| formula | symmetry | case | experimental value | method | average volume per atom [A^3/atom] |
|---|---|---|---|---|---|
| B2 RuAl | Pm-3m | - | volume 13.39 Å³/atom (diffraction) | GGA-PBE | 13.5 |
| alpha-Ta | - | -1.5% (001) biaxial strain | unstrained Ta (Im-3m): volume 18.01 Å³/atom (diffraction) | GGA-PBE | 18.1 |
| triclinic PdNa2Cl5 | P-1 | nonmagnetic calculation | - | r²SCAN | 24.7 |
| Hg3AlCl4 | P-1 | - | - | r2SCAN+D4 | 28.6 |
| tetragonal ZnMg3O4 | I4/mmm | - | - | rigid-ion Morse (force field) | 9.4 |
| orthorhombic Zr3ON3Br | Cmcm | - | - | r²SCAN | 15.4 |
| CaBeSiO4 | Cc | - | - | r²SCAN | 11.1 |
| tetragonal SnZrPb2O6 | P4mm | under an applied pressure of 7.5 GPa | - | GGA-PBEsol | 13.4 |
| M-YTaO4 | C2/c | - | YTaO4 (P2/c): volume 12.21 Å³/atom (diffraction) | r2SCANh | 12.2 |
| cubic InZnTi2 | Fm-3m | - | - | r²SCAN | 17.3 |
| wurtzite ZnS | P63mc | +0.75% biaxial strain in the (0001) plane | unstrained ZnS (P63mc): volume 19.81 Å³/atom (diffraction) | Stillinger-Weber (force field) | 19.9 |
| tetragonal In3AgSb2Te2 | P-4m2 | nonmagnetic calculation | - | r2SCAN+rVV10 | 34.1 |
| cubic ScAgCs2I6 | Fm-3m | - | - | r²SCAN | 41.7 |
| tetragonal BiCaI | I4/mmm | - | - | r2SCAN+rVV10 | 32.3 |
| HfTaTe | P4/nmm | - | - | r2SCAN+rVV10 | 22.9 |
| hexagonal Co3DyB2 | P6/mmm | - | volume 11.13 Å³/atom (diffraction) | r²SCAN | 10.7 |
| orthorhombic CoYB2 | Pnma | - | - | r²SCAN | 11.4 |
| orthorhombic CrLaO3 | Pnma | - | volume 11.71 Å³/atom (diffraction) | r²SCAN | 11.8 |
| MnNiGe | F-43m | - | - | r²SCAN | 14.5 |
| wurtzite AlN | - | - | volume 10.43 Å³/atom (diffraction) | GGA-PBE | 10.6 |
| monoclinic CuCaI3 | C2/m | - | - | r2SCAN+rVV10 | 34.8 |
| monoclinic Fe2NaKO4 | Pc | - | - | GGA-PBE | 15.6 |
| NbGe3 | I4/mmm | - | - | GGA-PBEsol | 16.8 |
| BaPbMnO4 | I4mm | - | - | r²SCAN | 14.1 |
| orthorhombic FeRbO2 | Pna21 | - | FeRbO2 (Pbca): volume 16.86 Å³/atom (298 K, diffraction) | r2SCAN+U | 17.2 |
| antifluorite Li2Se | - | under an applied pressure of 3 GPa | Li2Se (Fm-3m) at ambient pressure: volume 18.05 Å³/atom (diffraction) | PW91 | 16.8 |
| trigonal As2O3 | P-3m1 | - | As2O3 (P21/c): volume 16.56 Å³/atom (diffraction) | AM05 | 11.7 |
| CeCuF6 | C2/m | - | - | r2SCAN+rVV10 | 17.1 |
| In2NP | P3m1 | -0.8% biaxial strain in the (10-10) plane | - | LDA | 19.6 |
| tetragonal AlGa2BN4 | P-42m | - | - | GGA-PBEsol | 9.6 |
| rhombohedral Ga2Zn3 | R-3m | - | - | GGA-PBEsol | 16.4 |
| orthorhombic ScCaSi | Pnma | - | - | r²SCAN | 24.0 |